Crystal & Symmetry & System & Theory & Remark & Result & lab value \\
\hline
fluorite-type In₂Au & - & (001) biaxial strain, ε = -3% & DFT-PBEsol & doubtful & resistivity at 300 K 6.9 μΩ cm & unstrained In2Au (Fm-3m): resistivity 8 μΩ cm (295 K, quoted from Jan et al.) \\
ordered In₀.₅Ga₀.₅P & P3m1 & (0001) biaxial strain, ε = +0.8% & MACE-MPA-0 (machine-learned potential) & - & lowest optical phonon at the zone centre (negative if imaginary) 69.09 cm⁻¹ & - \\
Ca₃Sb₂ & P3̄m1 & - & DFT-PBE & doubtful: it relaxed to a cell whose proportions differ from the given one's by over 8% & volume 34.1 Å³ per atom & - \\
RuBaKO₄ & P4/nmm & - & a learned potential, on a structure that the potential relaxed and DFT didn't & - & volume by a learned potential, on a structure that it relaxed and DFT didn't 14.67 Å³ per atom; formation energy by a learned potential, on a structure that it relaxed and DFT didn't -1.837 eV per atom; energy above rivals by a learned potential, on a structure that it relaxed and DFT didn't 30 meV per atom & - \\
Tl₂SbBi & P4̄m2 & - & SevenNet-l3i5 (machine-learned potential) & - & elastic constant C44 5.38 GPa; Poisson's ratio (Hill average) 0.423; longitudinal speed of sound in a polycrystal 2.041 km/s; transverse speed of sound in a polycrystal 0.747 km/s; elastic Debye temperature 72.88 K & - \\
La2TeO6 & Fm-3m & - & DFT-PBE & - & density 6.79 g/cm³; energy above competing phases 209 meV/atom; cohesive energy 5.58 eV/atom & - \\
Bi2OS2 & P4/nmm & - & r2SCAN, of the electrons alone & - & birefringence 1.102; refractive index 3.672 & - \\
MgBiI₂ & R3̄m & - & rev-vdW-DF2 & - & density 5.58 g/cm³ & - \\
Pt₂Ta & Cmcm & - & DFT-PBE & - & energy of formation -0.75 eV per atom & - \\
Cu₃Mg₂YAs₄ & P4/nmm & ISPIN = 1 & DFT-r2SCAN & - & density 6.03 g/cm³; cohesive energy 3.70 eV/atom; states at Fermi level 0.134 per eV per atom & - \\
Al2AsSb & P-4m2 & -0.75% biaxial strain in the (001) plane & PBE+D3(BJ) & - & hole mass (harmonic mean over directions) 0.196 m_e; energy relative to the unstrained cell 0.874 meV/atom; mean in-plane stress, positive in tension -0.713 GPa & - \\
AlB2-type YB₂ & P6/mmm & - & DFT-PBE & - & lowest optical phonon at the zone centre (negative if imaginary) 347.5 cm⁻¹ & - \\
FeCoCs₃O₅ & C222₁ & - & r2SCAN+U & - & density 4.77 g/cm³; energy above competing phases 45 meV/atom & - \\
ordered Sc₀.₅Al₀.₅YN₂ & Cmmm & - & DFT-PBEsol & - & volume 12.4 Å³ per atom & - \\
B₃N₂As & I4̄m2 & (001) biaxial strain, ε = -1.6% & DFT-PBEsol & - & calculated smallest direct gap 0.790 eV & - \\
fluorite-type BaF₂ & - & - & DFT-PBEsol & - & Poisson's ratio (Hill average) 0.317; longitudinal speed of sound in a polycrystal 4.389 km/s; transverse speed of sound in a polycrystal 2.271 km/s; elastic Debye temperature 282.6 K & Poisson's ratio 0.307 (298 K, Hill average of single-crystal elastic constants), longitudinal speed of sound 4.342 km/s (fluorite, 298 K, Hill average, pulse superposition), transverse speed of sound 2.284 km/s (fluorite, 298 K, Hill average, pulse superposition), Debye temperature 282 K (from elastic constants, ultrasonic elastic constants at low temperature) \\
In₂Hg₂Li & I4/mmm & ISPIN = 1 & DFT-r2SCAN & - & energy of formation -0.13 eV per atom & - \\
Be & P6₃/mmc & - & DFT-PBEsol & - & volume 7.8 Å³ per atom & volume 8.11 Å³/atom (diffraction) \\
FeAgCs₂F₆ & Fm3̄m & - & r2SCAN+U & - & volume 17.3 Å³ per atom & - \\
BiTaS4 & Cm & sheet, 3 layers & PBE+D3(BJ) & doubtful: the cells may differ in a second way, such as a distortion that only some of them made, so their differences needn't come from the stated change & cleavage energy 0.45 J/m² & - \\
NiCa₂As & Amm2 & - & DFT-r2SCAN & - & density 3.86 g/cm³; cohesive energy 3.63 eV/atom; states at Fermi level 0.587 per eV per atom & - \\
HgSO₄ & Pmn2₁ & - & r2SCAN, with polar phonons by Feynman's polaron & - & mass of the electrons' large polaron 0.636 mₑ & - \\
isolated Ga impurity in Y₂O₃ at Δμ(O) = −2 eV & - & - & VASP (PBEsol, Makov-Payne) & - & depth of the first electron 0.235 eV; optical depth of the first electron 1.38 eV; correlation energy U -0.564 eV; binding energy 0.000 eV & - \\
β-Lu₂Si₂O₇ & - & - & DFT-PBE & - & volume 12.9 Å³ per atom & volume 12.51 Å³/atom (293 K, diffraction) \\